First-principles data

HSE06+D3(BJ)-ATM run on LaLuO3 (space group R-3c) finished: calculated smallest direct gap = 5.753 eV; vs experiment: LaLuO3 (Pnma): optical gap = 5.6 eV (at an unstated temperature, on a single crystal)
LDA run on Heusler ZrCu₂Al finished: density of states within about 0.2 eV of the Fermi level = 0.309 states/eV per atom, mean Fermi velocity = 7.184 10⁵ m/s
r²SCAN+rVV10 run on Ga2S3 (space group Cmc21) finished: volume = 21 Å³/atom; vs experiment: Ga2S3 (Cc): volume = 21.34 Å³/atom (294 K, diffraction)
r²SCAN+U run on Rb2Co2O5 (space group C2) finished: volume = 17 Å³/atom
r2SCAN run on LiCo₂FeO₄ (space group I4̄2m) finished: volume = 11 Å³/atom
VASP (PBEsol with hybrid band edges) run on CuInSe₂ (dopant: Mg, doping density: 10^18.8/cm³, growth: 650 °C at anion share 1 and Cu share 0.75) finished: log10 of the holes per cm³ = 17.16, log10 of the compensating charge per cm³ = 20.55, supersaturation = -0.468 eV
r2SCAN run on CuBe₂GaS₄ (space group I4̄2m) finished: net moment = 0.0 μB/atom
LDA run on ZB GaAs finished: calculated band gap = 0.4 eV; vs experiment: band gap = 1.42 eV (zincblende, 300 K, spectroscopic ellipsometry)
r2SCAN run on HfNbCN(112̄0) (space group R3m), t_film = 9.5 Å (remark: doubtful: it includes the strain energy of another functional's geometry) finished: surface energy = 3.0 J/m2
r2SCAN run on CuMnO₃ (space group Cmc2₁) finished: density = 5.86 g/cm³, energy above competing phases = 140 meV/atom, cohesive energy = 4.50 eV/atom
r2SCAN run on Cs₂NiP₂ (space group Cmcm) finished: density = 4.26 g/cm³, energy above competing phases = -44 meV/atom, cohesive energy = 3.15 eV/atom
r²SCAN+rVV10 run on Ta₃MoSe₂ (space group P4mm) finished: density = 11.78 g/cm³, cohesive energy = 6.48 eV/atom, states at Fermi level = 0.65 per eV per atom
PBEsol run on ZnGeN₂ (space group R3̄m), biaxial ε∥ = +2.4%, (0001) plane finished: hole mass (harmonic mean over directions) = 0.638 m_e, shear modulus (Hill average) = 82.18 GPa, Young's modulus (Hill average) = 214.2 GPa, elastic constant C11 = 362.5 GPa, elastic constant C12 = 104.7 GPa
HSE06+D3 run on La3GeI5 (space group P21/m) finished: calculated band gap = 0.5 eV
PET-OMAD-S (machine-learned potential) run on cubic ReO3 (space group Pm-3m), -1.5% uniaxial strain along [110] finished: energy relative to the unstrained cell = 2.241 meV/atom, uniaxial stress, positive in tension = -3.620 GPa
r2SCAN run on NaGa₂Al₂ (space group P3̄m1) finished: volume = 23 Å³/atom
PET-MAD-S 1.6 (machine-learned potential) run on ordered Mg₀.₅Zn₀.₅O (space group P4/mmm) finished: volume = 10 Å³/atom
PBEsol run on NbRh (space group P6₃/mmc) finished: resistivity times mean free path, ρλ (in the basal plane) = 8.837 10⁻¹⁶ Ω m², resistivity times mean free path, ρλ (along c) = 7.823 10⁻¹⁶ Ω m²
HSE06 run on BiMoI₄Br₂ (space group C2) finished: calculated band gap = 3.0 eV
r2SCAN run on Ba₃CaRu₂O₉ (space group P3̄m1) finished: volume = 14 Å³/atom; vs experiment: Ba3CaRu2O9 (P63/mmc): volume = 14.60 Å³/atom (diffraction)
r2SCAN run on CaRuBeH6 (space group P3m1) finished: net moment = 0.0 μB/atom
LDA run on CdPbSTe (space group R3m), (11-20) surface, 8.4 Å film (remark: doubtful: it includes the strain energy of another functional's geometry) finished: surface energy = 0.4 J/m2
PBEsol run on vacancy-ordered double perovskite Cs₂SnCl₆, biaxial ε∥ = -0.5%, (001) plane finished: calculated band gap = 2.6 eV; vs experiment: unstrained Cs2SnCl6 (cubic vacancy-ordered double perovskite, Fm-3m): optical gap = 3.97 eV (powder, UV-visible reflectance/absorption)
r2SCAN run on Pb₂SnF₆ (space group Pm) finished: calculated least direct gap = 3.93 eV
PBEsol run on A15 V₃Pt (space group Pm3̄n) (remark: without LO-TO splitting) finished: top optical phonon = 299 cm-1
a learned potential, which relaxed it where DFT didn't run on Ca₃PdSn (space group Pm3̄m) finished: volume, as a learned potential alone relaxes it = 31.65 Å³ per atom, formation energy, as a learned potential alone relaxes it = -0.397 eV per atom, energy above rivals, as a learned potential alone relaxes it = 294 meV per atom
rev-vdW-DF2 run on Ge₂Sc₂S₅ (space group P3̄m1) finished: calculated smallest direct gap = 0.913 eV
r²SCAN+rVV10, from the optical spectrum run on CaAc₂Te₇ (space group Cmmm) finished: plasma energy of the free electrons = 5.15 eV
r2SCAN run on Ca₂PbN (space group Cmcm) finished: density = 5.59 g/cm³, energy above competing phases = -48 meV/atom, cohesive energy = 3.81 eV/atom, states at Fermi level = 0.17 per eV per atom
r2SCAN run on AcTeSe (space group P4/nmm) finished: least plasma energy over polarisations = 0.65 eV, share of sunlight that a flat surface absorbs = 48 %, reflectance at 633 nm = 60 %, plasmonic quality −ε1/ε2 at 633 nm = 0.00, contrast of the reflectance between polarisations at 633 nm = 51 points
r2SCAN run on SnCl₂·H₂O (space group Pnma) finished: volume = 18 Å³/atom
PBE+D3(BJ) run on 3R-NbSe2 (space group R3m), sheet, 1 layer finished: cleavage energy = 0.6 J/m2